DFT results

Q: What does DFT-r2SCAN give for NaBrO3 in P2_13, no. 198?
A: The high-frequency dielectric constant ε_∞ is 2.67, the ionic dielectric constant is 3.14, the refractive index (RI) is 1.63, the optical anisotropy Δn is 0.000, the optical reflectivity at photon energies below E_g is 0.058 and the α_e is 6.34 Å³ per formula unit.
Measurements on it find a refractive index of 1.611 (powder, at 589 nm, grain immersion in white light).